crystal; space group; case; theory; remark; result; measured
tetragonal AlRh2Ta; P4/mmm, #123; -; r²SCAN; -; "shear modulus 118 GPa; Young's modulus 304 GPa; Poisson ratio 0.29; density 11.9 g/cm³; hydrostatic bulk modulus 237 GPa; universal anisotropy index 0.19"; -
(11-26)-oriented rhombohedral OZr3 surface; R-3c, #167; -; r²SCAN; -; surface energy 2.01 J/m²; -
Sc3AsTe3; P63/m; -; r2SCAN+rVV10; -; "sunlight absorbed by an opaque piece 65 %; daylight through a 10 nm film 37 %; width of hyperbolic range 0.00 eV; mean interband ε2 from 800 to 2500 nm 4.6"; -
monoclinic Ag2MnO6Tl2; C2/m, #12; -; r²SCAN; -; "mean Bader basin volume (Tl) 16.4 Å³; mean Bader basin volume (Ag) 23.8 Å³; mean Bader basin volume (Mn) 6.8 Å³; mean Bader basin volume (O) 13.2 Å³"; -
Sr2Zn2As3; C2/m; -; r²SCAN; -; highest polar longitudinal frequency 222 cm-1; -
monoclinic S4TaTe2W2; Cm, #8; -; rev-vdW-DF2; -; volume 20.9 Å³ per atom; -
orthorhombic HfNbTa2; Immm, #71; -; r²SCAN; -; "states at the Fermi level per eV per atom of its element (Hf 5d) 1.02; states at the Fermi level per eV per atom of its element (Ta 5d) 1.19; states at the Fermi level per eV per atom of its element (Nb 4d) 1.29"; -
C40 CrSi2; -; -; r2SCAN + spin-orbit coupling; The undoped crystal's own electrons and holes change the coefficient by 10 μV/K or more up to 10¹⁹ per cm³ at 600 K and up to 10²⁰ at 900 K, and the second set's often at heavier doping and lower temperature too. Those values hang on the gap, and on giving electrons and holes the same relaxation time. HSE06 gives these bands a gap of 1.37 eV; "undoped conductivity over relaxation time (300 K) 7.5e-05 ×10¹⁸ per Ω m s; undoped conductivity over relaxation time (600 K) 0.051 ×10¹⁸ per Ω m s; undoped conductivity over relaxation time (900 K) 0.58 ×10¹⁸ per Ω m s"; -
monoclinic AsRhZr2; P21/m, #11; -; r²SCAN; -; volume 18.9 Å³ per atom; -
monoclinic La2O5Si; C2/c, #15; -; r²SCAN; -; "rms displacement along one axis at 0 K (La) 0.035 Å; rms displacement along one axis at 0 K (Si) 0.043 Å; rms displacement along one axis at 0 K (O) 0.063 Å"; -
orthorhombic Br4CsFe; Pnma, #62; -; r2SCAN+U+rVV10; -; net magnetic moment 0.00 μB per atom; -
alpha-CaF2; -; +3% biaxial strain in the (110) plane; SCAN+rVV10; -; volume 13.8 Å³ per atom; unstrained CaF2 (Fm-3m): volume 13.59 Å³/atom (diffraction)